DFT results

* La2I2Cl [R-3m]: r2SCAN+rVV10 energy of formation -1.75 eV per atom
* stannite Cu2HgSnS4, (001) biaxial strain, ε = -1%: PBEsol+D3(BJ) volume 20.5 Å³ per atom
* Hf3Ru2Pt [P4/mmm, #123]: DFT (r2SCAN) shear modulus 67.5 GPa, Young's modulus 182 GPa, Poisson ratio 0.35, density 14.9 g/cm³, hydrostatic bulk modulus 201 GPa, universal anisotropy index 0.37
* Ba3Ta2O8 [R-3m, #166]: DFT (LDA) energy of formation -3.48 eV per atom
* SrAu3Si [I4mm, #107]: DFT (r2SCAN) volume 21.3 Å³ per atom
* MgCd2S2Te [P3m1], +4.5% biaxial strain in the (0001) plane: DFT (PBEsol) lowest optical phonon at the zone centre (negative if imaginary) 34.98 cm⁻¹
* SnGe2Br6 [P-3m1, #164]: r2SCAN+rVV10 shifted to the HSE06 gap refractive index at 589 nm (across c) 2.58, refractive index at 589 nm (along c) 2.49
* Cs2Np2SeS3 [P3m1]: r2SCAN+rVV10 energy above hull 0.0 meV/atom, cohesive energy 4.81 eV/atom, density 6.09 g/cm³
* TlGdW2O8 [C2/c, #15]: hybrid DFT (HSE06) computed least direct gap 4.43 eV, computed band gap with spin-orbit coupling 4.28 eV
* CoBr2 [Pnnm, #58]: r2SCAN+rVV10 largest atomic moment 2.53 μB, magnetisation 0.00 T, lead of parallel spins over the best other order -60 meV per magnetic atom [measured: CoBr2 (P-3m1): ordered moment 2.8 μB (for Co, neutron diffraction)]
* C10H8CdN2O2S2 [P21/c]: r2SCAN+rVV10 hole mass (along b) 1.8 m_e, hole mass (at 2° from c) 13 m_e
* LaPd4As3 [P4/mmm, #123]: DFT (r2SCAN) (remark: metallic, and in good metals electrons carry most of the heat) bulk over shear modulus 3.80, longitudinal sound speed 4.29 km/s, transverse sound speed 1.89 km/s, mean sound speed 2.14 km/s, Debye temperature 240 K, minimum lattice thermal conductivity 0.64 W/(m K)
* Ag2CdO4 [I41/a, #88], Ag-on-Cd antisite, in equilibrium with the competing phases the host would decompose into: r2SCAN with HSE06 band edges formation energy with Fermi level in mid gap 0.84 eV
* Hf4ZnSnC2 [P-6m2, #187]: DFT (r2SCAN) electrons per atom (filled shells, Hf 5d) 3.0, band centre from the Fermi level (filled shells, Hf 5d) -2.78 eV, electrons per atom (filled shells, Zn 3d) 9.9, band centre from the Fermi level (filled shells, Zn 3d) -6.76 eV, electrons per atom (filled shells, Sn 5s) 1.4, band centre from the Fermi level (filled shells, Sn 5s) -7.78 eV
* ScInCl6 [C2, #5]: r2SCAN+rVV10 hole mass (at 13° from [101]) 1.3 m_e, hole mass (at 12° from [10−1]) 5.3 m_e, hole mass (along b) 11 m_e
* PdPtZn2 [I4/mmm, #139]: BEEF-vdW net moment 0.00 μB per atom
* Mg3GaO [Pm-3m, #221]: HISS volume 15.2 Å³ per atom
* Li2SiO3 [C2/m, #12]: hybrid DFT (HSE06) computed band gap 8.91 eV
* Cu2ZnSiSe2S2 [C2, #5], electron self-trapping: DFT (r2SCAN) (remark: no self-trapped carrier was found) trapping energy 0.00 eV
* Sc4Ru2PtSn [R-3m]: DFT (r2SCAN) permittivity at 633 nm (ε1) 0.07, permittivity at 633 nm (ε2) 9.9
* Y2RuF2 [I4/mmm]: DFT (r2SCAN) nearest neighbours (Y–F) 2.38 Å, nearest neighbours (Y–Ru) 3.00 Å
* Pd3Tl (0 0 1) [Pmm2, #25]: DFT (r2SCAN) (remark: on the Pd3Tl side of (001), next to Pd) barrier to splitting gaseous H2O in r2SCAN 0.47 eV, barrier to splitting adsorbed H2O in r2SCAN 0.89 eV, transition-state energy for splitting H2O in r2SCAN 0.47 eV, energy of H2O's fragments side by side in r2SCAN -0.15 eV
* Mg4CuAu [I422, #97]: DFT (r2SCAN) (remark: metallic, and in good metals electrons carry most of the heat) electronic thermal conductivity by Wiedemann Franz at 300 K 120 W/(m K), bulk over shear modulus 2.68, longitudinal sound speed 4.32 km/s, transverse sound speed 2.16 km/s, mean sound speed 2.42 km/s, Debye temperature 271 K, minimum lattice thermal conductivity 0.68 W/(m K)
* HgZn2Te3 [Cc, #9]: r2SCAN+SOC (remark: The undoped crystal's own electrons and holes change the coefficient by 10 μV/K or more up to 10¹⁸ per cm³ at 900 K, and the second set's often at heavier doping and lower temperature too. Those values hang on the gap, and on giving electrons and holes the same relaxation time. r2SCAN usually makes a gap too narrow. HSE06 gives these bands a gap of 1.14 eV) undoped conductivity over relaxation time (600 K) 0.0023 ×10¹⁸ per Ω m s, undoped conductivity over relaxation time (900 K) 0.044 ×10¹⁸ per Ω m s